Computed values

When Be1 O4 Si1 Sr1 [I-4, #82] is calculated with r²SCAN+rVV10, the cell volume per atom is 12.4 Å³ per atom.

We ran PET-OMAD-S (machine-learned potential) on HfWVC3 [P3m1] and found that its VRH shear modulus G is 177.5 GPa, its Young's modulus (Voigt–Reuss–Hill average) is 442.1 GPa, its stiffness matrix element C11 is 516.0 GPa, its stiffness matrix element C12 is 163.4 GPa, its stiffness matrix element C13 is 192.1 GPa and its stiffness matrix element C33 is 478.3 GPa.

When B2 O3 Sn2 Te2 [P3, #143] (no spin) is calculated with r²SCAN+rVV10, the cell volume per atom is 22.8 Å³ per atom.

We ran r²SCAN, Reuss's bound at 300 K on the Dy-Pd-Ga compound DyPdGa [Pnma, #62] and found that its Reuss bulk modulus K_R at 300 K (r2SCAN) is 98.3 GPa.

Experimentally, PtS (P42/mmc) has a band gap of 1.4 eV (powder, diffuse reflectance). When cooperite (platinum(II) sulfide) is calculated with r²SCAN+D4, the computed electronic band gap is 0.82 eV.

In the lab, YNbO4 (C2/c) shows a volume of 12.22 Å³/atom (diffraction). When yttrium niobate (YNbO4) [P21, #4] is calculated with a learned potential, on a structure that the potential relaxed and DFT didn't, the equilibrium volume V_0 from ML force field relaxation only (no DFT relaxation) is 12.36 Å³ per atom, the MLFF formation energy E_form of the MLFF-optimised structure without DFT re-optimisation is -3.427 eV/atom and the energy relative to competing phases from a machine-learning potential, on a geometry optimized with the potential but not with DFT is 68 meV per atom.

In experiments on Mn2TeO6 (P42/mnm), the density is 5.72 g/cm³ (trirutile, powder, X-ray density). When inverse trirutile Mn2TeO6 [P42/mnm, #136] is calculated with GGA-PBE, the volumetric mass density is 5.66 g/cc, the formation energy with respect to competing phases is 77 meV per atom and the cohesive energy per atom is 4.59 eV/atom.

When unstrained Mg2Si (Fm-3m) is measured, the highest zone-centre phonon is 267 cm⁻¹ (at 300 K). We ran GGA-PBEsol on magnesium silicide (Mg2Si) [Fm-3m, #225] (-1.5% biaxial strain in the (001) plane) (remark: without LO-TO splitting) and found that its highest optical phonon frequency at Γ is 293 cm-1.

We ran PBEsol with the coupling to phonons on hafnium phosphide (HfP) [Fm-3m, #225] and found that its Sommerfeld constant γ is 3.22 mJ/(mol K²).

When SrAuSn3 [P4/nmm] is calculated with GGA-PBEsol, the total magnetic moment per atom is 0.00 Bohr magnetons per atom.

Measurements on TiTe (P63/mmc) find a volume of 20.34 Å³/atom (diffraction). We ran r²SCAN+rVV10 on NiAs-type titanium monotelluride and found that its cell volume per atom is 21.1 Å³ per atom.

We ran r²SCAN+U on Br3 Cl3 Cr1 Ru1 [R3, #146] and found that its E_form is -0.89 eV/atom.

When ordered CaSe0.25S0.75 [Pm-3m, #221] is calculated with GGA-PBEsol, the hole conductivity effective mass (directional harmonic mean) is 0.438 mₑ, the VRH shear modulus G is 39.77 GPa, the Young's modulus (Voigt–Reuss–Hill average) is 97.34 GPa, the largest normal-mode wavenumber at the simulation cell's Brillouin-zone center is 237.2 cm-1, the energy of mixing ΔE_mix (reference states: CaS and CaSe, both in space group Fm-3m) is 12.73 meV per atom and the VRH Poisson's ratio is 0.224.

When beta-brass (CuZn) (+2% biaxial strain in the (111) plane, other dimensions held) is calculated with GGA-PBEsol, the ρλ perpendicular to the c-axis is 7.157 10⁻¹⁶ Ω m², the ρλ along the c-axis is 7.108 10⁻¹⁶ Ω m², the strain energy is 9.171 meV per atom and the ⟨σ_∥⟩ (tension positive) is 5.825 GPa.

We ran r²SCAN+rVV10 on Li9Zn2Si4 (lithium zinc silicide) [R3m, #160] and found that its E_form is -0.27 eV/atom.

When layered α-lithium aluminate is calculated with GW (G0W0 from PBEsol), the computed electronic band gap is 9.29 eV.